Calculated properties

HSEsol+SOC run on Ca3GeO (Imma) finished: calculated energy gap = 0.5 eV; vs measured: optical gap 0.8 eV (from a Tauc plot for a direct gap, at room temperature, by diffuse reflectance, on a pressed powder)